Computed values

Formula  Space group  Theory  Result  experimental value
Sc2PtIn8  P4/mmm  DFT (r2SCAN)  shear modulus G 24.7 GPa; modulus of elasticity 66.6 GPa; Poisson's coefficient ν 0.35; crystal density 8.08 g/cm^3; B 73.3 GPa; universal anisotropy 0.25  -
Pd7InAs2  I4/mmm  DFT (r2SCAN)  shear modulus G 41.6 GPa; modulus of elasticity 114 GPa; Poisson's coefficient ν 0.38; crystal density 10.2 g/cm^3; B 154 GPa; universal anisotropy 0.39  -
CaMgBiI  P3m1  r2SCAN+rVV10  shear modulus G 14 GPa; modulus of elasticity 37 GPa  -
vacancy-ordered double perovskite rubidium hexabromotellurate(IV)  Fm-3m  r2SCAN+rVV10  shear modulus G 8.7 GPa; modulus of elasticity 22.2 GPa; Poisson's coefficient ν 0.28; crystal density 4.22 g/cm^3; B 16.8 GPa; universal anisotropy 0.46  bulk modulus 15.25 GPa (powder, synchrotron X-ray diffraction to 6.8 GPa)
Zr3RhZn2  P4/mmm  DFT (r2SCAN)  shear modulus G 38.6 GPa; modulus of elasticity 105 GPa; Poisson's coefficient ν 0.37; crystal density 7.76 g/cm^3; B 131 GPa; universal anisotropy 0.52  -
Ca2Ni5Ga4  Fmmm  DFT (r2SCAN)  shear modulus G 45.9 GPa; modulus of elasticity 119 GPa; Poisson's coefficient ν 0.30; crystal density 6.16 g/cm^3; B 96.8 GPa; universal anisotropy 0.48  -
Mg4Pt2Cu  R-3m  DFT (r2SCAN)  shear modulus G 29.4 GPa; modulus of elasticity 79.6 GPa; Poisson's coefficient ν 0.35; crystal density 7.58 g/cm^3; B 89.5 GPa; universal anisotropy 0.57  -
Ba2AgAu3Al4  P-4m2  DFT (r2SCAN)  shear modulus G 21.2 GPa; modulus of elasticity 57.6 GPa; Poisson's coefficient ν 0.36; crystal density 7.87 g/cm^3; B 69.5 GPa; universal anisotropy 1.3  -
C28H22CuN8O6  P-1  r2SCAN+rVV10  shear modulus G 8.9 GPa; modulus of elasticity 23.3 GPa; Poisson's coefficient ν 0.31; crystal density 1.74 g/cm^3; B 14.0 GPa; universal anisotropy 8.3  -
FeIr  I4_1/amd  DFT (r2SCAN)  shear modulus G 110 GPa; modulus of elasticity 286 GPa  -
Gd2AsO5  P-1  DFT (r2SCAN)  shear modulus G 41 GPa; modulus of elasticity 104 GPa  -
Sc8Ni2Ru  C2/m  DFT (r2SCAN)  shear modulus G 27.7 GPa; modulus of elasticity 74.8 GPa; Poisson's coefficient ν 0.35; crystal density 4.44 g/cm^3; B 83.3 GPa; universal anisotropy 0.31  -